Computed values

Compound & Symmetry & System & observed & Theory & Remark & Result \\
\hline
intermetallic MnRh₃Ga₂(112̄0) surface & P3̄m1 & 6.3 Å thick film & - & PBEsol & - & work function 4.76 eV \\
Cu4TiTe4 & I-42m & - & - & r2SCAN & - & distance to the next valence band 0.00 eV \\
amorphous Fe₀.₃Co₀.₂₈Ni₀.₂₂Zr₀.₂ & - & - & - & r2SCAN & a learned potential made the glass & harmonic heat capacity (100 K) 0.232 J/(g K); harmonic heat capacity (150 K) 0.301 J/(g K); harmonic heat capacity (200 K) 0.334 J/(g K); harmonic heat capacity (250 K) 0.352 J/(g K); harmonic heat capacity (300 K) 0.362 J/(g K); harmonic heat capacity (400 K) 0.373 J/(g K) \\
Mg₂Sc₂Au₂AgZn & P4̄m2 & - & - & PBEsol & - & volume 17.8 Å³ per atom \\
TiVO4 & P21/c & - & - & r2SCAN+U & - & formation energy -2.86 eV per atom \\
sodium zinc platinum oxide (Na₂ZnPt₂O₆) & C2/m & - & - & r2SCAN & - & nearest neighbours (Pt–O) 2.03 Å; nearest neighbours (Zn–O) 2.06 Å; nearest neighbours (Na–O) 2.39 Å \\
intermetallic CaIr₂Al₂ & P4/nmm & - & - & r2SCAN & - & states at the Fermi level 0.32 per eV per atom \\
Ti₃C₂N & P3̄m1 & - & - & HSE06 & doubtful: it includes the strain energy of another functional's geometry & formation energy -1.34 eV per atom \\
strontium indium aluminum silicide (Sr₃InAlSi₂) & Imm2 & (010)-oriented surface, 9.5 Å thick film & - & LDA & - & density of states within about 0.2 eV of the Fermi level 0.540 states/eV per atom \\
Mg2GeO4 & Fd-3m & - & shear modulus 110 GPa (spinel, single crystal, 298 K), density 4.389 g/cm³ (spinel, single crystal, 298 K), bulk modulus 179 GPa (spinel, single crystal, 298 K, adiabatic) & r2SCAN & - & shear modulus 109 GPa; Young's modulus 271 GPa; Poisson ratio 0.24; density 4.39 g/cm³; hydrostatic bulk modulus 177 GPa; universal anisotropy index 0.15 \\
Sc4Co3Sb4 & Pm & - & - & r2SCAN & - & resistivity times mean free path along worst axis 101 ×10⁻¹⁶ Ω m²; spin polarisation of current 29 % \\
Y3Ni3Si & C2/m & - & - & r2SCAN & - & interband ε2 (3 eV) 9.9; interband ε2 (5 eV) 6.0 \\
amorphous B₀.₃₇Al₀.₂₉Si₀.₂₅Ti₀.₀₉O₁.₆₇ & - & - & - & r2SCAN with HSE06's shift & a learned potential made the glass & theoretical Tauc gap 4.157 eV; refractive index at 633 nm 1.573 \\
yttrium ruthenium silicide (YRuSi₃) & I4mm & - & - & r2SCAN & - & density 5.37 g/cm³; energy above competing phases 37 meV/atom; cohesive energy 5.58 eV/atom; states at Fermi level 0.36 per eV per atom \\
strontium platinum tin oxide (Sr₂PtSnO₆) & P2₁/c & calculated at 600 K & - & r2SCAN & - & lattice thermal conductivity 2.1 W/(m K); isotopically pure lattice thermal conductivity 2.1 W/(m K); lattice thermal conductivity in 100 nm grains 1.9 W/(m K); lattice thermal diffusivity 0.70 mm²/s; isochoric heat capacity 3.04 MJ/(m³ K); heat capacity weighted anharmonic linewidth percent of frequency 7.0 \\
CuZn2AlSe4 & I-4 & - & - & derived from HSE06, and from the study of doping limits (r2SCAN, against HSE06's band edges) & - & span between the two doping limits 1.04 eV \\
lead zirconium oxide (PbZrO₄) & P2/c & - & - & HSE06 & - & theoretical least direct gap 3.45 eV \\
silver beryllium tin selenide (Ag₂BeSnSe₄) & I4̄ & - & - & r2SCAN+rVV10 & - & mean phonon frequency (Ag) 74 cm-1; mean phonon frequency (Be) 443 cm-1; mean phonon frequency (Sn) 141 cm-1; mean phonon frequency (Se) 150 cm-1 \\
cubic TiRu(111) deposited on orthorhombic La₂TiO₅(001) & - & - & - & r2SCAN+rVV10 & - & shortest distance across 1.91 Å; interface dipole 2.06 eV \\
Mg2NF & I41/amd & at 20 GPa & Mg2NF (I41/amd) at ambient pressure: a = 4.186, c = 10.042 Å (diffraction); Mg2NF (tetragonal, I41/amd) at ambient pressure: density 3.07 g/cm³ (X-ray density, powder X-ray diffraction) & r2SCAN & - & lattice constant a 4.053 Å; lattice constant c 9.154 Å; density 3.604 g/cm³; mean distance to the nearest neighbour 2.034 Å; shortest distance from N to its first shell of neighbours 2.032 Å; longest distance from N to its first shell of neighbours 2.043 Å \\
Rb6Au5Cl & C2/m & - & - & r2SCAN & - & field gradient Vzz (Cl) 0.08 ×10²¹ V/m²; field gradient's asymmetry (Cl) 0.15; quadrupole coupling size (Cl) 0.158 MHz; highest NQR line (Cl) 0.079 MHz \\
potassium thallium vanadium selenide (K₂TlVSe₄) & I4̄2m & -2% strain applied along the [001] axis & - & r2SCAN & - & volume 30.2 Å³ per atom \\
AgIn5Te8 & P-42m & - & - & r2SCAN+rVV10 and r2SCAN & - & electron Frohlich coupling 0.260; electron polaron binding 4.4 meV; electron polaron mass 0.11 m_e; mean longitudinal polar phonon 17 meV \\
Co₃Al₂Si₃O₁₂ garnet & - & - & - & r2SCAN+U & - & highest phonon frequency 1039 cm-1; mean phonon frequency 464 cm-1; Debye temperature of the mean phonon frequency 891 K; widest phonon gap 163 cm-1; zero point energy 86.4 meV/atom; isochoric specific heat at 298 K 0.657 J/(g K) \\